Compound, Space group, System, Functional, Remark, Result, expt.
lithium potassium sulphate, P31c, -, r2SCAN, -, V/N 14.1 Å³ per atom, KLiSO4 (P63): volume = 14.12 Å³/atom (diffraction)
barium magnesium arsenide (Ba3Mg2As4), C2/m, at 6 gigapascals, r2SCAN, -, frequency of the lowest Γ-point optical mode (negative values denote imaginary frequencies) 67.90 1/cm, -
MgSb2Se4, Pnma, -, r2SCAN, -, rigidity modulus 15 GPa; Young's modulus E 39 GPa, -
"largely disordered Ba on an a-HfO2 substrate, with 2 O/nm² at the interface", -, -, r2SCAN, a learned potential made the glass; this method failed its lab check, effective work function (EWF) 3.329 eV, -
strontium manganese fluoride (SrMnF4), Cmcm, -, r2SCAN+SOC, -, MAE per unit volume 0.023 MJ/m³, -
potassium sodium chromium bromide (KNa2CrBr6), R3, -, r2SCAN+U+rVV10, -, V/N 29.4 Å³ per atom, -
lithium gallium oxide, Pna21, -, r2SCAN, -, "average sound velocity vm 3.85 km s⁻¹; maximum sound velocity over all directions 6.56 km s⁻¹; minimum sound velocity over all directions 3.24 km s⁻¹; polycrystalline specific acoustic impedance ρv_L 26.1 MRayl; κ_min (Cahill, 300 K) 1.25 W/m·K", -
Ca3Mg7Al2, R-3m, -, r2SCAN, -, rigidity modulus 19.2 GPa; Young's modulus E 48.9 GPa; ν 0.27; crystal density 1.85 g/cm^3; bulk modulus (K) 35.7 GPa, -
TlIn5S8, Cm, -, r2SCAN, -, V/N 24.1 Å³ per atom, -
lithium bismuth indium sulfide (LiBiIn4S8), R3m, -, r2SCAN, -, electron density-of-states effective mass 0.17 m0; effective density of states at the conduction band edge at 300 K 1.8e+18 per cm³; energy difference between the first and second conduction bands 1.02 eV; hole effective mass mh* 1.2 m0; density of states effective mass of holes 5.4 m0; 300 K effective density of valence-band states NV 3.1e+20 per cm³, -
ruthenium oxide, P42/mnm, -, B3LYP, the highest of several in any direction, ωLO(Γ) 752 1/cm, -
NbCu2 intermetallic, P6/mmm, -, r2SCAN, -, phonon energy at which the cumulative resistivity at 77 K reaches 50% of its total 19 meV, -
Sc3Au4Zn2In2 intermetallic, P-3m1, -, r2SCAN, -, "optical dielectric constant (real part, 633 nm) -8.3; imaginary relative permittivity (2nk) at 633 nm 15", -
SrLaAgSe2S, Cmcm, "interstitial H, in the growth that favours it most", r2SCAN+rVV10 with HSE06 band edges, -, formation energy for EF in the middle of the band gap 1.82 eV, -
cesium palladium selenide (Cs2Pd3Se4), Fmmm, -, HSE06+SOC, -, intrinsic σ/τ along the a axis at 900 K 0.00029 ×10¹⁸ per Ω m s; intrinsic σ/τ along b at 900 K 0.00027 ×10¹⁸ per Ω m s; σcc/τ at zero doping and T = 900 K 0.00011 ×10¹⁸ per Ω m s, -
K2P3, Fmmm, -, r2SCAN+rVV10, -, √⟨u²⟩ per Cartesian component for K at 0 K 0.066 Å; √⟨u²⟩ per Cartesian component for P at 0 K 0.062 Å, -
Sr3Ga2, C2/c, -, r2SCAN, -, reflectivity for light of wavelength 450 nm 46 %; reflectivity for light of wavelength 550 nm 53 %; reflectivity for light of wavelength 633 nm 56 %; reflectivity for light of wavelength 650 nm 57 %, -
LaSn2Bi intermetallic, P4/mmm, -, r2SCAN+rVV10, -, L* value 85; CIE a* 1; CIE b* 2; C* 2, -
silver cadmium indium sulfide (AgCdInS3), Cm, -, r2SCAN+rVV10 and r2SCAN, -, elastic constant C11 92.4 GPa; elastic constant C12 45.9 GPa; elastic constant C13 52.9 GPa; elastic constant C22 85.5 GPa; elastic constant C23 52.2 GPa; elastic constant C33 79.6 GPa, -
YNi6Sn6 intermetallic, Immm, -, r2SCAN, -, mean Bader charge on yttrium atoms 1.54 e; mean Bader charge on nickel atoms -0.31 e; mean Bader charge on tin atoms 0.05 e, -
titanium tin sulfide (TiSnS2), P3m1, -, r2SCAN+rVV10, -, "per-atom electron population of the occupied Ti(3d) states 2.8; titanium 3d band centre (filled states only, Fermi level at zero) -3.37 eV; per-atom electron population of the occupied Sn(5s) states 1.7; tin 5s band centre (filled states only, Fermi level at zero) -6.47 eV; per-atom electron population of the occupied Sn(5p) states 2.0; per-atom electron population of the occupied S(3p) states 4.6", -
SbP2O7, Pna21, -, r2SCAN, -, average atomic basin volume of antimony from Bader analysis 13.2 Å3; average atomic basin volume of phosphorus from Bader analysis 2.8 Å3; average atomic basin volume of oxygen from Bader analysis 15.9 Å3, -
Mg2SnSe4, Pnma, -, G0W0 with the Wannier-Mott model (from r2SCAN), -, lowest direct excitonic transition energy from G₀W₀ and the Bethe–Salpeter equation 2.84 eV, -
lithium cobalt fluorosulfate, P-1, -, r2SCAN+U shifted to the HSE06 gap, -, RI (long-wavelength limit) 1.61; ε_inf 2.61; index of refraction n for 589 nm light 1.63; birefringence Δn at long wavelengths 0.018; Δn(589 nm) 0.019; Abbe's number 69, -